DFT results

Crystal  Space group  System  experimental value  Theory  Remark  Result
Ruddlesden-Popper Sr2SnO4  I4/mmm  -  -  r²SCAN+rVV10  -  formation energy from the elements -2.71 eV per atom
HfZrO4  P21  (100) surface, 5.1 Å film  -  DFT-r2SCAN  -  surface energy γ 1.68 J/m2
AgZnPS4  I-4  -  -  PET-OMat-S+D3(BJ) (machine-learned potential)  -  lowest optical phonon frequency at Γ (imaginary shown as negative) 53.47 cm⁻¹; direction-averaged lattice contribution to the thermal conductivity at 300 K 1.822 W/(m·K); κL (⊥ c, 300 K) 1.777 W/(m·K); lattice thermal conductivity κL along c at 300 K 1.913 W/(m·K); directionally averaged lattice thermal conductivity at 300 K without isotope scattering 1.831 W/(m·K)
WRu2B5  P-3m1  -  -  DFT-r2SCAN  -  formation energy from the elements -0.34 eV per atom
epsilon-HfH₂  I4/mmm, #139  +0.8% (001) biaxial strain  unstrained HfH2 (I4/mmm): volume = 8.79 Å³/atom (diffraction)  PET-MAD-S 1.6 (machine-learned potential)  doubtful: it relaxed to a cell whose proportions differ from the given one's by over 8%  cell volume per atom 8.7 A^3/atom
Sn2 Zr1  Fddd, #70  -  -  DFT-r2SCAN  -  formation energy from the elements -0.43 eV per atom
Mg1 O1  -  +2% (110) biaxial strain  unstrained Mg1 O1 (Fm-3m): volume = 9.34 Å³/atom (300 K, diffraction)  vdW-DF  -  cell volume per atom 10.3 A^3/atom
TaVN2  Pmm2  -  -  DFT-PBE  -  cell volume per atom 9.8 A^3/atom
Ga1 H4 K1  Pnma, #62  -  -  DFT-HSE06  -  calculated Eg^dir 6.37 eV
C3 Sc3 Zr1  Amm2, #38  -  -  r²SCAN+rVV10  -  formation energy from the elements -0.70 eV per atom
C1 N1 Ru1 Ti1  P3m1, #156  -  -  DFT-r2SCAN  -  lowest optical phonon frequency at Γ (imaginary shown as negative) 79.45 cm⁻¹
La2 Mn1 Mo1 O6  P2₁/c, #14  -  -  DFT-r2SCAN  -  crystallographic density Dx 6.66 g/cm3; E_hull (compound itself excluded from the hull) 42 meV per atom; atomization energy per atom 6.28 eV per atom